Formula; Space group; Case; measured; Method; Remark; Result
rhombohedral Sn₅Ge₂Pb₃; R3m; -; -; LDA; -; average volume per atom 33.9 Å³/atom
triclinic C₁₀H₂₄Cu₂N₄O₈; P1̄; under an applied pressure of 1 GPa; -; PBEsol+DMFT; not the ground state; "largest persistent d-electron local moment in the paramagnet 0.819 μ_B; highest instantaneous on-site magnetic moment of the d electrons 0.920 μ_B"
amorphous Si41Y33Al26 oxide; -; -; -; r2SCAN+rVV10; a learned potential made the glass; "ρ 3.663 g/cc; Young's modulus E 98.784 GPa; ⟨CN_cation⟩ 4.978; average distance between bonded atoms 1.979 angstrom; formation energy E_f -3.337 eV atom⁻¹"
rhombohedral KNaBeGeBr₆; R3; keeping the KNaBeGeCl₆ lattice; -; r2SCAN; doubtful; harmonic mean of the directional hole effective masses 2.199 m0
Ti2NbPd8; C2/m; (100) surface, 13.2 Å film; -; PBEsol; -; electronic density of states near the Fermi level (within about 0.2 eV) 0.676 states/eV per atom
monoclinic Pd₂Au₃In₂; C2/m; -; -; r2SCAN; -; "main component V_zz of the EFG tensor at Pd 3.45 ×10²¹ V/m²; asymmetry parameter of the electric field gradient at Pd 0.19; Pd NQCC (absolute value) 55.0 MHz; highest Pd NQR frequency 16.4 MHz; main component V_zz of the EFG tensor at In 4.51 ×10²¹ V/m²; asymmetry parameter of the electric field gradient at In 0.91"
Ge2Sb2Te5; Cm; -; -; r2SCAN+rVV10; -; "Te 5s orbital occupancy per atom 1.8; occupied Te 5s band centre relative to E_F -11.19 eV; Te 5p orbital occupancy per atom 4.2; occupied Te 5p band centre relative to E_F -2.71 eV"
wurtzite gallium mononitride; P6₃mc; F–P complex (F_N–P_N); -; HSE06; -; "E_b (p-type limit, E_F = E_v, positive means attraction) -0.07 eV; E_b (E_F = E_v + E_g/2, positive means attraction) 0.09 eV; E_b (n-type limit, E_F = E_c, positive means attraction) 0.92 eV; E_b (neutral pair from neutral constituents, positive means attraction) 0.92 eV"
monoclinic trisodium antimonate; P2/c; -; -; r2SCAN; -; "bulk-to-shear modulus ratio 1.51; longitudinal sound velocity v_L 5.80 km s⁻¹; shear wave velocity 3.44 km s⁻¹; Debye velocity 3.81 km s⁻¹; θ_D 493 K; minimum lattice thermal conductivity 1.3 W/m-K"
Ca3AgZn8; R3m; -; -; r2SCAN; -; "interband ε_2 at 3 eV 7.6; interband ε_2 at 5 eV 4.5"
triclinic ZnTiSb₂O₆; P1; -; -; r2SCAN; -; "C24 4.0 GPa; C25 -22.0 GPa; C26 -4.4 GPa; C34 4.5 GPa; C35 -21.8 GPa; C36 -3.6 GPa"
Y3SbTe2; Immm; 121Sb Mössbauer spectrum; -; r2SCAN+rVV10; -; "isomeric shift of Sb referred to InSb 1.77 mm/s; eQV_zz(Sb) -1.62 mm/s; main component V_zz of the EFG tensor at Sb 3.70 ×10²¹ V/m²; asymmetry parameter of the electric field gradient at Sb 0.43"
trigonal Bi₂Sn₂Te₂S₃; P3̄m1; -; -; r2SCAN+rVV10; -; "energy above the convex hull 45 meV per atom; crystal binding energy relative to isolated atoms 3.29 eV atom⁻¹; mass density 6.53 g/cc; ΔH_f (incl. SOC) -0.323 eV atom⁻¹"
triclinic Ru₃(CO)₆Cl₆·8H₂O; P1̄; -; -; r2SCAN+rVV10; -; "electron m* at 3° relative to the a axis 5.0 m0; electron effective mass m* along a direction tilted 3° from the reciprocal axis b* 24 m0"
monoclinic KPt₃AlO₈; Cm; -; -; r2SCAN shifted to the HSE06 gap; -; "static index of refraction (electronic only) 2.37; ion-clamped dielectric constant 5.64; n at 589 nm 2.49; static electronic birefringence 0.186; Δn(589 nm) 0.208; Abbe value 14"
Li2MnSiS4; I-4; -; -; r2SCAN; -; enthalpy of formation -1.20 eV atom⁻¹
rhombohedral LiErS₂; R3̄m; -; -; r2SCAN+rVV10; -; "mass density 5.05 g/cc; energy relative to competing phases -69 meV per atom"
hexagonal Nb₆MnAl₂; P6̄2m; -; -; r2SCAN+SOC; -; "magnetic anisotropy energy density -0.18 MJ/m³; magnetocrystalline anisotropy (MCA) -0.18 meV per magnetic atom"
tetragonal Sc₅SiTe₄; I4/m; (001) surface, terminated by Sc₅SiTe₄ over Sc₅SiTe₄; -; r2SCAN; -; workfunction 3.38 eV
triclinic AgPbCu₁₅Zn₇Sn₈S₃₂; P1; -; -; r2SCANh; -; enthalpy of formation -0.57 eV atom⁻¹
trigonal Ir₄Cu; P3̄m1; -; -; r2SCAN; -; "mass density 20.01 g/cc; crystal binding energy relative to isolated atoms 6.40 eV atom⁻¹; density of states at the Fermi level 1.159 per eV per atom"
trigonal Cd₃Mg₃S₂Se₄; P3m1; -; -; r2SCAN; -; lowest optical-branch frequency at the BZ center (negative for an imaginary mode) 24.59 1/cm
rhombohedral LaAlH₆; R3̄m; (101̄0) surface, terminated by H over 2 H and LaAl; -; r2SCAN; -; outward displacement of the outermost H atoms relative to the slab centre 0.03 angstrom
LaFe2AlO6; P4/mmm; -; -; PBEsol+DMFT; -; calculated E_gap 0.00 eV
Y4PdS3; Cmmm; -; -; r2SCAN; -; "partial DOS of Y 4d states at E_F per eV and Y atom 0.67; partial DOS of Pd 4d states at E_F per eV and Pd atom 0.082; partial DOS of S 3p states at E_F per eV and S atom 0.060"
tetragonal LaRhSi₃; I4mm; -; electron–phonon coupling constant = 0.5 (BaNiSn3-type tetragonal, ceramic, by McMillan's formula, specific heat with McMillan inversion); r2SCAN; -; "ħω_p 4.3 eV; square root of the mean-square Fermi velocity 0.58 ×10⁶ m/s; Fermi-level density of states g(E_F) summed over spin 0.37 per eV per atom; λ_e-ph 0.54; λ_tr 0.51; median phonon energy weighted by α_tr²F(ω)/ω 20 meV"
tetragonal RbBe₄As₃; P4/mmm; -; -; WC; -; calculated min. direct gap 0.773 eV
cubic TaCoRhGa; F4̄3m; -; -; r2SCAN; -; average spin moment per Co atom including induced moments 1.99 μ_B
rhombohedral Te₂Se; R3m; two-dimensional (2D) nanosheet, 2 ML; -; LDA; -; average electron effective mass 0.08 m0
BaAlGeH; P3m1; +1.5% uniaxial strain along [0001], other dimensions held; -; HSE06@PBE; -; calculated E_gap 1.17 eV
orthorhombic PtIrO₄; Cmmm; -; -; r2SCAN; -; highest spin moment in any atom-centred sphere 0.38 μ_B
tetragonal CuIn₃Sb₂Te₂; P4̄m2; -2% [100] uniaxial strain; -; PBEsol; -; "strain energy 2.135 meV per atom; axial stress under uniaxial loading (tensile positive) -1.115 GPa"